Within r²SCAN+rVV10, C7H6N2S3 (space group P21/c) is found to have an average electron effective mass of 6.10 m₀. Mg6Ga3Si2Ge (space group C2) (-0.8% biaxial strain in the (001) plane) was studied in hybrid DFT (HSE06), where its average DOS within approximately ±0.4 eV of the Fermi level equals 0.167 states/eV per atom, its strain energy per atom equals 1.114 meV atom⁻¹ and its average in-plane stress (σxx + σyy)/2 (tensile > 0) equals -1.179 GPa. Within DFT (r2SCAN), Sc3NiAu2Zn3 (space group P-62m) is found to have a NN Ni–Zn separation of 2.48 Å, a NN Au–Zn separation of 2.72 Å and a NN Sc–Ni separation of 2.72 Å. Within DFT (r2SCAN), La2Co2SnGeC (space group Cm) is found to have a Ge 4p partial density of states at the Fermi level per eV per Ge atom of 0.32 and a C 2p partial density of states at the Fermi level per eV per C atom of 0.20. Cs2YAcS4 (space group P2/m) was studied in hybrid DFT (HSE06), where its calculated direct band gap equals 3.24 eV, its calculated Eg^SOC equals 3.17 eV and its calculated lowest direct energy gap with spin–orbit effects equals 3.17 eV. A (10-11)-oriented surface of Hf5Ge3 (space group P63/mcm) (Ge termination above Hf) was studied in DFT (r2SCAN), where its WF equals 3.7 eV. SrGeO3 (space group P21/c) was studied in hybrid DFT (HSE06), where its calculated E_gap equals 5.2 eV. Experiment gives SrGeO3 (cubic perovskite, Pm-3m) a band gap of 2.7 eV. A substitutional magnesium impurity at the indium site in In2(CN2)3 (space group R-3c) was studied in r²SCAN with HSE06 band edges (remark: further charges may be stable), where its E_ZPL (electron capture, initial charge 0) equals 2.51 eV, its relaxation energy E_rel (electron capture, initial charge 0) equals 0.67 eV, its ⟨ħω⟩ (e⁻ capture, initial q = 0) equals 60 meV, its lower limit on the Huang–Rhys factor for electron capture by a center of charge 0 equals 11.3, its classical nonradiative multiphonon (NMP) barrier for electron capture in charge state 0 equals 1.25 eV and its luminescence band maximum for radiative capture of an electron by the defect with charge 0 equals 1.84 eV. Hydrogen in an interstitial position in In3(PO4)2 (space group I-43d) was studied in hybrid DFT (HSE06), where its ε(+/−) − Ev equals 3.48 eV and its Ec − ε(+/−) equals 1.01 eV. Within hybrid DFT (HSE06), Rb3CrBr6 (space group R-3c) is found to have a magnitude of the largest Cr magnetic moment within atomic spheres of 2.94 Bohr magnetons. Within hybrid DFT (HSE06), Tb(SeO3)Cl (space group Pnma) (remark: 4f levels left out) is found to have a calculated E_gap of 6.0 eV. Within DFT (r2SCAN), CaPdO3 (space group R-3) is found to have a V/N of 13 Å³ per atom.